trigonal Zr3Ge2Sn (P3m1) was studied in PBEsol, where its V/N equals 22.6 Å³ per atom.
Within MACE-MPA-0 (machine-learned potential), tetragonal In2MoO6 (I-42m) is found to have a V/N of 13.6 Å³ per atom.
rhombohedral potassium tantalate (R-3) was studied in r2SCAN, where its V/N equals 15.2 Å³ per atom. Experiment gives KTaO3 (Pm-3m) a volume of 12.69 Å³/atom (298 K, diffraction).
Within r2SCAN+U, monoclinic K2UBr4Cl2 (C2/m) is found to have a V/N of 35.0 Å³ per atom.